DFT results

r2SCAN meta-GGA run on CaSnS3 in #148 finished: cv at 298 K = 0.448 kJ/(kg K)
rVV10 run on SnHgSe2, two-dimensional structure, bilayer, parallel stacking, Se above a hollow site finished: binding energy per unit area between the two layers = 0.349 J m⁻²
r2SCAN+rVV10 run on Pu3SeI7 in P3m1 finished: electric field gradient Vzz at Se = 3.04 ×10²¹ V/m², asymmetry parameter of the electric field gradient at Se = 0.00
HSE06 hybrid DFT run on Sr2Si3O8 in #2 finished: V/N = 18.9 Å^3/atom
r2SCAN meta-GGA run on BaCu2(PO4)2 in #2 finished: stiffness coefficient c44 = 33.9 GPa, stiffness coefficient c55 = 32.0 GPa, stiffness coefficient c66 = 25.0 GPa, stiffness coefficient c14 = 10.4 GPa, stiffness coefficient c15 = 12.0 GPa, stiffness coefficient c16 = 3.5 GPa
r2SCAN meta-GGA run on La2Co in I4/mcm finished: formation energy per atom = 0.06 eV/atom
r2SCAN meta-GGA run on NiIrPt2 in R3m finished: average Bader volume of Ni = 10.2 Å^3, average Bader volume of Ir = 15.1 Å^3, average Bader volume of Pt = 15.5 Å^3
HSEsol run on LiO2 in #58 finished: V/N = 8.1 Å^3/atom; vs expt.: volume = 9.61 Å³/atom (diffraction)